First-principles data

Boltzmann equation in r2SCAN gives Si2ON2 (space group Cmc21) (temperature: 300, grain: 20) a r2SCAN BTE lattice thermal conductivity at room temperature, averaged over x, y and z of 88.81 W/m-K, a smallest principal value of the lattice thermal conductivity tensor at room temperature from the Boltzmann transport equation with r²SCAN of 73.01 W/m-K, a κ_L anisotropy (max/min) at room temperature from the r²SCAN phonon BTE of 1.35, an average phonon linewidth-to-frequency ratio at room temperature from the Boltzmann transport equation with r2SCAN of 0.35 %, a relative coherence contribution to the lattice thermal conductivity at room temperature (BTE, r2SCAN) of 0.23 % and an average lattice thermal conductivity at room temperature for a grain size of 20 nm (r2SCAN) of 15.3 W/m-K. Boltzmann equation in r2SCAN+rVV10 predicts that Lu2HfS5 (space group C2/m) (temperature: 300) has a r2SCAN BTE lattice thermal conductivity at room temperature, averaged over x, y and z of 5.96 W/m-K, a lowest directional κ_L at room temperature (r2SCAN+vdW) of 2.36 W/m-K, a r2SCAN+rVV10 anisotropy ratio (max/min) of the lattice thermal conductivity at room temperature of 3.8, a mean relative phonon linewidth at room temperature (dispersion-corrected r2SCAN) of 1.8 % and a relative coherence contribution to the lattice thermal conductivity at room temperature (BTE, r2SCAN) of 2.00 %. Boltzmann equation in r2SCAN gives Zn2GeS4 (space group I-42m) (temperature: 300) a r2SCAN BTE lattice thermal conductivity at room temperature, averaged over x, y and z of 12.53 W/m-K, a smallest principal value of the lattice thermal conductivity tensor at room temperature calculated with the r²SCAN functional of 10.4 W/m-K, a κ_L anisotropy (max/min) at room temperature from the r²SCAN phonon BTE of 1.61, an average phonon linewidth-to-frequency ratio at room temperature from the Boltzmann transport equation with r2SCAN of 1.36 % and a relative coherence contribution to the lattice thermal conductivity at room temperature (BTE, r2SCAN) of 0.65 %. Measurements on Sb2 Sn1 Te4 (R-3m) find a thermal conductivity of 0.56 W/(m K) (320 K, less the electrons' part). Boltzmann equation in r2SCAN+rVV10 gives Sb2 Sn1 Te4 (space group R-3m) (temperature: 300) a r2SCAN BTE lattice thermal conductivity at room temperature, averaged over x, y and z of 1.19 W/m-K, an average phonon linewidth-to-frequency ratio at room temperature from the Boltzmann transport equation with r2SCAN of 3.81 % and a relative coherence contribution to the lattice thermal conductivity at room temperature (BTE, r2SCAN) of 19.62 %.